Simulation summary

[r2SCAN with HSE06 band edges] PoO2 (polonium(IV) oxide) in Fm-3m, No. 225, point defect F_{O}: E_CBM - E(+/0) = 0.00 eV
[DFT-HSE06] Ca2CuO3 (dicalcium cuprate) in Immm, No. 71 (remark: without LO-TO splitting): highest phonon wavenumber at q = 0 (without LO–TO splitting) = 649 cm-1; vs observed: highest zone-centre phonon 670 cm⁻¹ (powder, FTIR transmission)
[DFT-r2SCAN] ScPtCu2 in I4/mmm: formation enthalpy = -0.62 eV/atom
[DFT-r2SCAN] CaPt4Ge12 in Im-3, No. 204: wavelength of the reflectance dip = 520 nm, reflectivity at the bottom of the spectral dip = 44 %
[r2SCAN with HSE06 band edges] SrTiO3 (strontium titanium oxide) in R-3c, No. 167, point defect Ti_{i}, in the growth that favours it most (remark: further charges may be stable; By its imaginary polar vibration the perfect crystal would distort at 0 K, and these numbers are for the undistorted form): formation energy in the +4 charge state with the Fermi level at the valence band maximum = -8.24 eV, formation energy in the +3 charge state with the Fermi level at the valence band maximum = -5.57 eV
[DFT-r2SCAN] CrMn2Ga in Fm-3m, No. 225, +2.4% biaxial strain in the (001) plane (remark: doubtful: the run may have ended in a false, metastable or unconverged electronic or spin state): minimum optical phonon frequency ω_min at the Γ point (imaginary modes negative) = 157.7 cm-1
[PET-MAD-S 1.6 (machine-learned potential)] Ga7Bi3As2Sb2 in R3m: bulk elastic modulus = 49 GPa
[DFT-r2SCAN] CaY3Mg4 in P4/mmm: modulus of rigidity = 25.9 GPa, modulus of elasticity = 63.8 GPa, Poisson coefficient = 0.23, mass density = 2.94 g cm⁻³, bulk modulus = 39.5 GPa, universal anisotropy index (5G_V/G_R + K_V/K_R − 6) = 2.0
[DFT-HSE06] monoclinic zirconium oxide, Sc_{Zr}–Nb_{Zr}: net spin magnetic moment m_s at defect charge +1 = 1 μB, net spin magnetic moment m_s at defect charge 0 = 0 μB, net spin magnetic moment m_s at defect charge -1 = 1 μB, net spin magnetic moment m_s at defect charge -2 = 2 μB
[DFT-HSE06] UBi2O6(11-20) surface in P-3m1, No. 164, 5.8 Å film: average nearest-neighbour interatomic distance = 2.064 Å, extent of the slab's atomic coordinates along the surface normal = 5.061 Å, smallest interatomic separation = 1.835 Å
[r2SCAN+U shifted to the HSE06 gap] MgFeAlO4 in Imma, No. 74: direct-transition absorption onset at α = 1 × 10⁴ cm⁻¹ = 4.33 eV, theoretical E_onset − E_g = 0.11 eV, direct-transition absorption onset at α = 10 × 10⁴ cm⁻¹ = 4.70 eV, α_dir(589 nm) = 0.00 per μm, ideal solar cell efficiency for a 0.5 μm thick absorber with direct absorption only = 0.0 %
[DFT-r2SCAN] CaYPt4In2 in P-6m2: CIE 1976 lightness = 77, a* (CIELAB colour) = -1, b* (CIELAB color) = 2, chroma C* = 2
[DFT-r2SCAN] SrLaAg2Sn2 in P-3m1, No. 164: density of states within about 0.2 eV of the Fermi energy = 0.553 states/eV per atom, direction-averaged Drude plasma frequency = 3.051 eV, ω_p (basal plane) = 3.155 eV, c-axis unscreened plasma energy = 2.831 eV, direction-averaged ρλ = 24.39 10⁻¹⁶ Ω m², resistivity–mean free path product in the basal plane = 24.95 10⁻¹⁶ Ω m²
[DFT-r2SCAN] T2-MgAl2C2, small electron polaron (remark: no self-trapped carrier was found): self-trapping energy = 0.00 eV
[DFT-r2SCAN] RbCN3O6 in P2_1/c, No. 14: average Bader volume of Rb = 25.9 Å³, average Bader volume of C = 6.8 Å³, average Bader volume of N = 6.9 Å³, average Bader volume of O = 15.6 Å³
[r2SCAN+rVV10] Ta4Nb4Ru in I4/mmm, (210) surface: E_vac − E_F = 4.10 eV
[r2SCAN+D3(BJ)] CFN in I4mm, No. 107: minimum optical phonon frequency ω_min at the Γ point (imaginary modes negative) = 136.6 cm-1
[DFT-r2SCAN] Ac2AuO2 in I4/mmm, No. 139: abs. cross section per particle volume (small sphere in water, 400–700 nm) = 3.7 μm²/μm³, abs. cross section per particle volume (small sphere in water, 700–1350 nm) = 24 μm²/μm³
[DFT-r2SCAN] MnRuSn4 in I4/mcm, No. 140: plasma energy = 1.59 eV, root-mean-square Fermi velocity = 4.18 ×10⁵ m/s, ρ·λ = 96.6 ×10⁻¹⁶ Ω m², lowest Drude plasma frequency = 1.39 eV, ħω_p (max) = 1.93 eV, product of bulk resistivity and mean free path (ρ_0λ) along the optimal axis = 67.5 ×10⁻¹⁶ Ω m²
[DFT-r2SCAN] BaTiRuO6 in P312, No. 149 (remark: elastically unstable): mass density = 4.79 g cm⁻³
[DFT-r2SCAN] Ni14GaAs in P4/mmm, No. 123: 3d orbital population per Ni atom (occupied states) = 8.8, Ni 3d-band center vs. E_F (occupied states) = -2.27 eV, 4s orbital population per Ga atom (occupied states) = 1.3, Ga 4s-band center vs. E_F (occupied states) = -7.94 eV, 4p orbital population per Ga atom (occupied states) = 2.6, Ga 4p-band center vs. E_F (occupied states) = -4.50 eV
[SevenNet-0 (machine-learned potential)] Pd3In in Pm-3m, No. 221, +1.6% uniaxial strain along [110]: minimum optical phonon frequency ω_min at the Γ point (imaginary modes negative) = 95.42 cm-1
[r2SCAN+U] NaFe(SO4)F·2H2O in P2_1/m, No. 11: avg. Bader charge (Na) = 0.91 e, avg. Bader charge (Fe) = 1.57 e, avg. Bader charge (H) = 0.63 e, avg. Bader charge (S) = 4.06 e, avg. Bader charge (O) = -1.38 e, avg. Bader charge (F) = -0.82 e
[DFT-r2SCAN] Sc2Cu3Si in P6_3/mmc, No. 194: DOS at the Fermi level = 0.51 per eV per atom